First-principles data

[RPA@r2SCAN] LaTiFe2Ge2 in P-3m1: enthalpy of formation = -0.57 eV per atom
[r2SCAN with HSE06 band edges] Y3GaS6 in Cmc21, vacant Y site, site 8b at 0.18 0.4 0.09, in the growth that favours it most (remark: further charges may be stable): formation energy ΔE_f with the Fermi level at the center of the bandgap = 1.59 eV
[r²SCAN] LaPd4In2Al in R-3m: number of electrons in occupied 5s states per In atom = 1.1, band center ε_5s − E_F of occupied In states = -6.16 eV, number of electrons in occupied 5p states per In atom = 2.1, band center ε_5p − E_F of occupied In states = -2.96 eV, number of electrons in occupied 3p states per Al atom = 2.0, band center ε_3p − E_F of occupied Al states = -4.18 eV
[r²SCAN] ErS2 in P21/c: elastic constant C46 = 2.4 GPa
[r²SCAN] LuHf2ZrN5 in Cmcm: high-frequency dielectric constant ε_∞ (r2SCAN) = 9.55
[r²SCAN] Sc5Ge3C in P63/mcm: mass per unit volume = 4.63 g/cm3
[r²SCAN] CaYCo in Cmcm: elastic constant C11 = 70.0 GPa, elastic constant C12 = 26.2 GPa, elastic constant C13 = 21.3 GPa, elastic constant C22 = 33.5 GPa, elastic constant C23 = 21.6 GPa, elastic constant C33 = 72.2 GPa
[r²SCAN] Ca2AuZnN in P21/m: elastic constant C44 = 38.4 GPa, elastic constant C55 = 28.4 GPa, elastic constant C66 = 30.6 GPa, elastic constant C15 = 3.4 GPa, elastic constant C25 = -13.3 GPa, elastic constant C35 = 9.9 GPa
[MACE-MPA-0 (machine-learned potential)] CaLa in P4/nmm: enthalpy of formation = 0.02 eV per atom
[HSE] MgZn3O4 in Cm, neutral vacant O site: net magnetic moment of the vacancy supercell relative to the pristine supercell = 0.00 μ_B
[r²SCAN] ramsdellite-type titanium(IV) oxide: K_0 = 89 GPa [measured: bulk modulus = 309 GPa (quasi-hydrostatic compression in a laser-heated diamond anvil cell)]
[r²SCAN] Mg3PN in R-3c (remark: has imaginary modes): most negative vibrational frequency of the lattice = -46 1/cm, maximum phonon frequency = 637 1/cm, highest long-wavelength LO phonon frequency ω_LO = 637 1/cm
[PBE0] lithium metagermanate (Li2GeO3) in Cmc21: optical permittivity ε_opt = 2.75
[HSE] As2S0.75Se2.25 in P21/c, random mixed crystal: calculated band gap with SOC = 2.13 eV, calculated E_g (direct) = 2.45 eV, calculated bowing constant of the band gap = 0.26 eV
[r²SCAN] FePd3 in R-3m: width of the hyperbolic frequency range = 0.00 eV, ⟨ε_2^inter⟩ (800–2500 nm) = 39
[r2SCAN+U] SrBiMnFeO6 in R3, at 300 K: lattice thermal conductivity κ_L = 2.8 W/m·K, isotope-pure lattice thermal conductivity (LTC) = 2.8 W/m·K, lattice thermal conductivity at a crystallite size of 100 nm = 2.0 W/m·K, lattice contribution to the thermal diffusivity = 0.96 mm²/s, volumetric specific heat at constant volume = 2.86 MJ/(m³ K), anharmonic phonon linewidth as a percentage of phonon frequency (weighted by heat capacity) = 4.3
[OFR2] AuAg2In in Pmmm: enthalpy of formation = -0.11 eV per atom
[GGA-PBEsol] Li8ZnCdN4 in P2/m (remark: doubtful): ε_s = 10.6
[HSE] Bi6HfO8(PO4)2 in C2, Hf interstitial (remark: further charges may be stable): (+5/+4) charge transition level above the VBM = 0.58 eV, (+5/+4) charge transition level below the CBM = 3.54 eV, (+4/+2) charge transition level above the VBM = 2.02 eV, (+4/+2) charge transition level below the CBM = 2.10 eV, (+2/+1) charge transition level above the VBM = 3.74 eV, (+2/+1) charge transition level below the CBM = 0.37 eV
[r2SCAN+rVV10] ScInSnF6 in P3m1: calculated bandgap in the monolayer limit = 4.30 eV, calculated E_g,dir (monolayer) = 4.35 eV
[r2SCAN+rVV10] MnPt3Se8 in R-3m: maximum spin moment within an atomic sphere = 3.27 μ_B
[r2SCAN+rVV10] ML GaSe supported on In(101): work of separation without relaxation = 0.321 J m-2, interlayer distance = 3.359 Å, contact work function = 3.907 eV, sheet-induced vacuum level shift = 0.031 eV
[r²SCAN] NaCd(BF4)F2 in C2: formation energy relative to the convex hull = 66 meV per atom, atomization energy per atom = 4.40 eV per atom, mass per unit volume = 3.72 g/cm3
[r²SCAN] Mg7Mn in P-6m2: K_0 = 42 GPa